With DFT-r2SCAN, we obtain for double perovskite Ba₂NiO₆Os a maximum atomic magnetic moment μ_max of 1.71 μB, a saturation magnetization of 0.36 T, an absolute value of the spin polarization at EF of 100 % and a ferromagnetic stabilization energy relative to the lowest competing magnetic order of 9 meV per magnetic atom. When it is measured, the ordered moment is 2.13 μB (for Ni, 5 K, neutron powder diffraction in 45 kOe). When Ba2NiO6Os (P-3m1) is measured, the saturation moment per atom is 0.071 μB (powder, 5 K, SQUID isothermal magnetization).
With DFT-r2SCAN, we obtain for SrTc2P2 in I4/mmm a maximum atomic magnetic moment μ_max of 0.32 μB, a saturation magnetization of 0.10 T, an absolute value of the spin polarization at EF of 27 % and a ferromagnetic stabilization energy relative to the lowest competing magnetic order of 12 meV per magnetic atom.
Calculations on Ba₃Gd₂O₉Sc₂ in R32, no. 155 with DFT-r2SCAN yield a maximum atomic magnetic moment μ_max of 6.82 μB, a saturation magnetization of 0.00 T and a ferromagnetic stabilization energy relative to the lowest competing magnetic order of -4 meV per magnetic atom.
Calculations on MnSe₂Tl in I4̄m2, no. 119 with DFT-r2SCAN yield a maximum atomic magnetic moment μ_max of 3.92 μB, a saturation magnetization of 0.44 T, an absolute value of the spin polarization at EF of 100 % and a ferromagnetic stabilization energy relative to the lowest competing magnetic order of 18 meV per magnetic atom.
With DFT-r2SCAN, we obtain for BiLa₂Rh₂ in P6₃/mmc, no. 194 a maximum atomic magnetic moment μ_max of 0.30 μB, a saturation magnetization of 0.07 T, an absolute value of the spin polarization at EF of 61 % and a ferromagnetic stabilization energy relative to the lowest competing magnetic order of 3.7 meV per magnetic atom.
With r²SCAN+rVV10, we obtain for BaFe2Cu4As2 in P4/mmm (remark: the magnetic order is undecided) a maximum atomic magnetic moment μ_max of 3.24 μB, a saturation magnetization of 0.00 T, an absolute value of the spin polarization at EF of 0.0 % and a ferromagnetic stabilization energy relative to the lowest competing magnetic order of -1.4 meV per magnetic atom.
With DFT-r2SCAN, we obtain for FeMn₃Sb₄ in P6₃/mmc, no. 194 a maximum atomic magnetic moment μ_max of 3.80 μB, a saturation magnetization of 0.96 T and an absolute value of the spin polarization at EF of 33 %.
Calculations on F₆KPd in R3̄, no. 148 with DFT-r2SCAN yield a maximum atomic magnetic moment μ_max of 0.35 μB, a saturation magnetization of 0.10 T, an absolute value of the spin polarization at EF of 100 % and a ferromagnetic stabilization energy relative to the lowest competing magnetic order of 21 meV per magnetic atom.
Calculations on perovskite CrO₃Tl with r²SCAN+U yield a maximum atomic magnetic moment μ_max of 2.41 μB, a saturation magnetization of 0.00 T and a ferromagnetic stabilization energy relative to the lowest competing magnetic order of -21 meV per magnetic atom. Experimentally, it has an ordered moment of 2.46 μB (for Cr, 1.5 K, neutron powder diffraction).
With r²SCAN+U, we obtain for MnO₇V₆ in R3̄, no. 148 a maximum atomic magnetic moment μ_max of 4.21 μB, a saturation magnetization of 0.00 T and a ferromagnetic stabilization energy relative to the lowest competing magnetic order of -267 meV per magnetic atom.
Calculations on Co₃Mn₃O₁₂W₂ in P1, no. 1 with r²SCAN+U yield a maximum atomic magnetic moment μ_max of 4.16 μB and a ferromagnetic stabilization energy relative to the lowest competing magnetic order of -24 meV per magnetic atom.
Calculations on Ca2Co3O8 in P-1 with r²SCAN+U (remark: the magnetic order is undecided) yield a maximum atomic magnetic moment μ_max of 0.91 μB, a saturation magnetization of 0.08 T and a ferromagnetic stabilization energy relative to the lowest competing magnetic order of -4.3 meV per magnetic atom.
Calculations on Al₂BaLaO₆ in P4/mmm, no. 123 with DFT-r2SCAN yield a maximum atomic magnetic moment μ_max of 0.19 μB, a saturation magnetization of 0.10 T, an absolute value of the spin polarization at EF of 99 % and a ferromagnetic stabilization energy relative to the lowest competing magnetic order of 5 meV per magnetic atom.
With DFT-PBE, we obtain for K₂Mn₃S₄ in C222, no. 21 a maximum atomic magnetic moment μ_max of 3.70 μB and a saturation magnetization of 0.29 T.
Calculations on Sm5CuBi3 in Pnma with DFT-r2SCAN (remark: 4f moments left out; the magnetic order is undecided) yield a maximum atomic magnetic moment μ_max of 0.06 μB, a saturation magnetization of 0.03 T, an absolute value of the spin polarization at EF of 23 % and a ferromagnetic stabilization energy relative to the lowest competing magnetic order of 0.0 meV per magnetic atom.
With DFT-r2SCAN, we obtain for CuGe₂MnTh in Cmme, no. 67 a maximum atomic magnetic moment μ_max of 3.42 μB, a saturation magnetization of 0.43 T, an absolute value of the spin polarization at EF of 52 % and a ferromagnetic stabilization energy relative to the lowest competing magnetic order of 7 meV per magnetic atom.
Calculations on F₅MnZn in C2/c, no. 15 with r²SCAN+U yield a maximum atomic magnetic moment μ_max of 3.28 μB, a saturation magnetization of 0.00 T and a ferromagnetic stabilization energy relative to the lowest competing magnetic order of -13 meV per magnetic atom.
With DFT-r2SCAN, we obtain for CsFe2AsSe in I4mm a maximum atomic magnetic moment μ_max of 3.02 μB, a saturation magnetization of 0.00 T and a ferromagnetic stabilization energy relative to the lowest competing magnetic order of -283 meV per magnetic atom.
Calculations on B₂Li₂Mn₃O₇ in Cc, no. 9 with DFT-r2SCAN yield a maximum atomic magnetic moment μ_max of 4.03 μB, a saturation magnetization of 0.40 T and a ferromagnetic stabilization energy relative to the lowest competing magnetic order of -100 meV per magnetic atom.
Calculations on Fe₂KN₂ in I4/mmm, no. 139 with DFT-r2SCAN (remark: the magnetic order is undecided) yield a maximum atomic magnetic moment μ_max of 2.22 μB, a saturation magnetization of 0.00 T, an absolute value of the spin polarization at EF of 0.0 % and a ferromagnetic stabilization energy relative to the lowest competing magnetic order of -1.3 meV per magnetic atom.
Calculations on CaEr₆Po₂Rh₂ in Imm2, no. 44 with DFT-r2SCAN (remark: 4f moments left out) yield a maximum atomic magnetic moment μ_max of 0.13 μB, a saturation magnetization of 0.05 T and an absolute value of the spin polarization at EF of 5 %.
With DFT-r2SCAN, we obtain for CsF₆TiV in F4̄3m, no. 216 a maximum atomic magnetic moment μ_max of 2.26 μB and a saturation magnetization of 0.00 T.
With DFT-r2SCAN, we obtain for Cu₂NiO₃ in C2/m, no. 12 a maximum atomic magnetic moment μ_max of 1.53 μB and a saturation magnetization of 0.00 T.
Calculations on NaO₃Os in Pm3̄m, no. 221 with DFT-r2SCAN yield a maximum atomic magnetic moment μ_max of 0.98 μB, a saturation magnetization of 0.00 T and a ferromagnetic stabilization energy relative to the lowest competing magnetic order of -172 meV per magnetic atom. Experiment gives NaO3Os (perovskite, Pnma) an ordered moment of 1 μB (for Os).
Calculations on Ba₂NiO₆Tc in Fm3̄m, no. 225 with DFT-r2SCAN yield a maximum atomic magnetic moment μ_max of 1.68 μB, a saturation magnetization of 0.27 T, an absolute value of the spin polarization at EF of 100 % and a ferromagnetic stabilization energy relative to the lowest competing magnetic order of 8 meV per magnetic atom.
Calculations on AsMnTc in Pnma, no. 62 with DFT-r2SCAN yield a maximum atomic magnetic moment μ_max of 3.95 μB, a saturation magnetization of 0.00 T, an absolute value of the spin polarization at EF of 0.0 % and a ferromagnetic stabilization energy relative to the lowest competing magnetic order of -83.5 meV per magnetic atom.
Calculations on CoCu₂O₄ in R3m, no. 160 with r²SCAN+U yield a maximum atomic magnetic moment μ_max of 2.57 μB, a saturation magnetization of 0.68 T, an absolute value of the spin polarization at EF of 95 % and a ferromagnetic stabilization energy relative to the lowest competing magnetic order of 92 meV per magnetic atom.
Calculations on GdO₆SbTi in P312, no. 149 with DFT-r2SCAN (remark: the magnetic order is undecided) yield a maximum atomic magnetic moment μ_max of 6.88 μB, a saturation magnetization of 0.71 T and a ferromagnetic stabilization energy relative to the lowest competing magnetic order of 0.0 meV per magnetic atom.
With DFT-PBE, we obtain for Eu2AuAs in Fm-3m a maximum atomic magnetic moment μ_max of 6.82 μB, a saturation magnetization of 1.58 T, an absolute value of the spin polarization at EF of 83 % and a ferromagnetic stabilization energy relative to the lowest competing magnetic order of 22 meV per magnetic atom.
With r²SCAN+U, we obtain for Fr2CoO3 in C2/m a maximum atomic magnetic moment μ_max of 2.84 μB, a saturation magnetization of 0.00 T and a ferromagnetic stabilization energy relative to the lowest competing magnetic order of -75 meV per magnetic atom.
With DFT-r2SCAN, we obtain for Be₄C₃Cr in R3̄m, no. 166 a maximum atomic magnetic moment μ_max of 1.96 μB, a saturation magnetization of 0.00 T, an absolute value of the spin polarization at EF of 0.0 % and a ferromagnetic stabilization energy relative to the lowest competing magnetic order of -37 meV per magnetic atom.
With DFT-PBE, we obtain for Ce4BiN2Te in P4mm a maximum atomic magnetic moment μ_max of 0.82 μB, a saturation magnetization of 0.24 T, an absolute value of the spin polarization at EF of 87 % and a ferromagnetic stabilization energy relative to the lowest competing magnetic order of 3 meV per magnetic atom.